Computed values

With r2SCAN+U, we obtain for the (11-20) surface plane of 6H hexagonal perovskite MoCr2Ba3O9 (2 O termination above O) a surface formation energy of 1.17 J m-2.
With r2SCAN+SOC, we obtain for holes in Hg5TlCl11 (space group #12) an absolute Seebeck coefficient S(T = 300 K) at doping level N = 1e+18 cm⁻³ of 638 uV/K, an absolute Seebeck coefficient S(T = 300 K) at doping level N = 1e+19 cm⁻³ of 439 uV/K, an absolute Seebeck coefficient S(T = 300 K) at doping level N = 1e+20 cm⁻³ of 237 uV/K and an absolute Seebeck coefficient S(T = 300 K) at doping level N = 1e+21 cm⁻³ of 25 uV/K.
Calculations on VP2O7 (space group #2) with r2SCAN+U yield a shortest P–O bond length of 1.50 Å and a shortest V–O bond length of 1.84 Å.
With HSE06, we obtain for the (110) surface plane of Ga2GeTe (space group #122) (4.2 Å thick film) a surface EA of 3.70 eV.
Calculations on C9H16DyNaO9 (space group #2) with HSE06 (remark: 4f levels left out) yield a calculated minimum vertical gap between the valence and conduction bands of 6.54 eV.
Calculations on Nb6Li3O11 (space group #164) with r2SCAN yield a mean atomic volume of 11.6 Å³/atom.
Calculations on PbPt7 (space group #225) with r2SCAN yield an a of 8.040 Å, a density ρ of 20.10 g cm⁻³, an average nearest-neighbor distance ⟨dNN⟩ of 2.843 Å, a d_min(Pt–first shell) of 2.843 Å and a longest Pt–X distance (X = first-shell neighbor) of 2.843 Å.
With r2SCAN+rVV10, we obtain for amorphous Si–B–O–N (22 at.% Si, 18 at.% B, 37.8 at.% O and 22.2 at.% N) (remark: a learned potential made the glass) a constant-volume specific heat (harmonic approximation, 500 K) of 1.07 J/g·K and a constant-volume specific heat (harmonic approximation, 600 K) of 1.15 J/g·K.
With r2SCAN, we obtain for Zn3Sc7B12 (space group #47) an enthalpy of formation of -0.75 eV atom⁻¹.
With r2SCAN, we obtain for Eu3LaSi4 (space group #25) a La 5d partial density of states at the Fermi level per eV per La atom of 0.50, a La 4f partial density of states at the Fermi level per eV per La atom of 0.047, a Eu 5d partial density of states at the Fermi level per eV per Eu atom of 0.50, a Eu 4f partial density of states at the Fermi level per eV per Eu atom of 0.62 and a Si 3p partial density of states at the Fermi level per eV per Si atom of 0.14.
With r2SCAN, we obtain for Ga3Mg6Si2Ge (space group #5) an a of 8.898 Å, a unit-cell edge length b of 9.557 Å, a lattice constant c of 5.679 Å, a density ρ of 3.462 g cm⁻³, an average nearest-neighbor distance ⟨dNN⟩ of 2.590 Å and a conventional-cell β of 106.0 deg.
With r2SCAN+rVV10, we obtain for Ga2CaI6 (space group #146) a me* in the ab plane of 0.78 m_0.
With r2SCAN, we obtain for wolframite-type TaScO4 (space group #13) (temp. 600 K) a frequency below which phonons contribute 50% of κL of 74 1/cm and a frequency below which phonons contribute 90% of κL of 305 1/cm.
With r2SCAN+rVV10, we obtain for Mn3Cs2Se4 (space group #72) (temp. 300 K) a force from third-order IFCs as % of that from second-order IFCs at classical thermal displacements of 24, a % of heat-carrying phonon scattering from 4ph processes of 14 and a coherence contribution to lattice thermal conductivity in percent of 8.
With r2SCAN, we obtain for CuK4CsO2Se (space group #123) ([001] axis strained uniaxially by -1.5%) a lowest zone-centre optic mode frequency (negative when imaginary) of 51.78 1/cm, a mean high-frequency relative permittivity of 3.205 and a static refractive index n(0) averaged over directions of 1.790.
Calculations on SeO3 (space group P21/c) with r2SCAN+D3(BJ) yield a lowest zone-centre optic mode frequency (negative when imaginary) of 45.08 1/cm.
With r2SCAN+rVV10, we obtain for Np2LiK3Te6 (space group #12) a mean Bader effective charge QB of K of 0.79 e, a mean Bader effective charge QB of Li of 0.91 e, a mean Bader effective charge QB of Np of 1.74 e and a mean Bader effective charge QB of Te of -1.13 e.
Calculations on K2Fe5Se5 (space group I4/m) with PBEsol+DMFT at 600 K with a fixed double counting yield a share of the density of states projected onto magnetic ions at the poorer gap edge in dynamical mean-field theory (0 if there is no gap or a wide band sets it) of 0.00 % and a DMFT lasting moment m averaged over the Fe sites of 2.80 μB.
With r2SCAN, we obtain for Zr3La4O12 (space group #1) a wavenumber of the highest-lying longitudinal polar phonon of 688 1/cm.
Calculations on amorphous Sb28Ga10Te62 with r2SCAN with HSE06's shift (remark: a learned potential made the glass) yield a refractive index (1550 nm) of 4.601.
Measurements on InSc3N (Pm-3m) find a volume of 17.60 Å³/atom (diffraction). With LAK, we obtain for antiperovskite InSc3N (space group #221) a mean atomic volume of 18.4 Å³/atom.
With r2SCAN, we obtain for ZnFe5Ti6 (space group #71) a Zn magnetic moment of -0.07 μB.
Calculations on the (103) surface plane of ThCr2Si2-type Pd2BaAs2 (space group #139) with r2SCAN yield a surface formation energy of 0.50 J m-2.
With r2SCAN+SOC, we obtain for holes in BaPF7 (space group #2) an absolute Seebeck coefficient S(T = 900 K) at doping level N = 1e+18 cm⁻³ of 769 uV/K, an absolute Seebeck coefficient S(T = 900 K) at doping level N = 1e+19 cm⁻³ of 571 uV/K, an absolute Seebeck coefficient S(T = 900 K) at doping level N = 1e+20 cm⁻³ of 372 uV/K and an absolute Seebeck coefficient S(T = 900 K) at doping level N = 1e+21 cm⁻³ of 170 uV/K.
With SevenNet-l3i5 (machine-learned potential), we obtain for the (100) surface plane of CoMoP (space group #62) (11.5 Å thick film) a surface formation energy of 2.45 J m-2.
With HSE06, we obtain for the (010) surface of AgGe2As3 (space group Cc) (18.3 Å film) a surface EA of 4.67 eV.
Calculations on Zn2HgTe3 (space group #9) with r2SCAN+SOC (remark: The undoped crystal's own electrons and holes change the coefficient by 10 μV/K or more up to 10¹⁸ per cm³ at 900 K, and the second set's often at heavier doping and lower temperature too. Those values hang on the gap, and on giving electrons and holes the same relaxation time. r2SCAN usually makes a gap too narrow. HSE06 gives these bands a gap of 1.14 eV) yield a relaxation-time-normalized electrical conductivity of the undoped crystal along its most conductive axis at 600 K of 0.0024 ×10¹⁸ per Ω m s, a relaxation-time-normalized electrical conductivity of the undoped crystal along its most conductive axis at 900 K of 0.046 ×10¹⁸ per Ω m s, a second-largest eigenvalue of the σ/τ tensor at zero doping and 600 K of 0.0023 ×10¹⁸ per Ω m s, a second-largest eigenvalue of the σ/τ tensor at zero doping and 900 K of 0.044 ×10¹⁸ per Ω m s, an intrinsic conductivity per relaxation time σ/τ at 600 K along the least conductive axis of 0.0022 ×10¹⁸ per Ω m s and an intrinsic conductivity per relaxation time σ/τ at 900 K along the least conductive axis of 0.042 ×10¹⁸ per Ω m s.
Measurements on NiLuSb (F-43m) find a volume of 20.04 Å³/atom (diffraction). Calculations on MgAgAs-type NiLuSb with optB86b-vdW yield a mean atomic volume of 20.1 Å³/atom.
Calculations on C20H20AsF6O4S8 (space group #2) with r2SCAN+rVV10 yield a mean C Bader volume of 8.9 Å^3, a mean H Bader volume of 6.1 Å^3, a mean As Bader volume of 5.0 Å^3, a mean O Bader volume of 13.9 Å^3, a mean S Bader volume of 23.2 Å^3 and a mean F Bader volume of 14.9 Å^3.
With r2SCAN, we obtain for AgPt2Fe (space group #166) a reflectivity at 450 nm of 53 %, a reflectivity at 550 nm of 61 %, a reflectivity at 633 nm of 68 % and a reflectivity at 650 nm of 68 %.
In experiments on CrCl3 (R-3), the ordered moment is 2.86 μB (single crystal, for Cr, 5.5 K, single-crystal neutron diffraction). With optB86b-vdW, we obtain for monoclinic CrCl3 a m_spin(Cr) of 2.66 μB.
Calculations on ZnMg3Se4 (space group #215) (temp. 300 K) with r2SCAN+rVV10 yield a phonon thermal conductivity of 16 W m-1 K-1, a lattice thermal conductivity κ_pure of isotopically pure material of 17 W m-1 K-1, a κL at 100 nm grain size of 7.4 W m-1 K-1, a lattice thermal diffusivity αL of 10 mm²/s, a volumetric heat capacity at constant volume of 1.52 MJ/(m³ K) and a Cv-weighted anharmonic phonon linewidth as % of frequency of 0.71.